1. orthorhombic Sr2Ge (Pnma): r2SCAN meta-GGA V/N 33.7 A^3/atom; vs measured: volume = 33.67 Å³/atom (diffraction)